Tables give the electron affinity of neodymium as 0.097 eV.

In the gas phase, europium has an electron affinity of 0.12 eV as a free atom.

The measured electron affinity of gadolinium is 0.21 eV.

The element terbium has an electron affinity of 0.13 eV.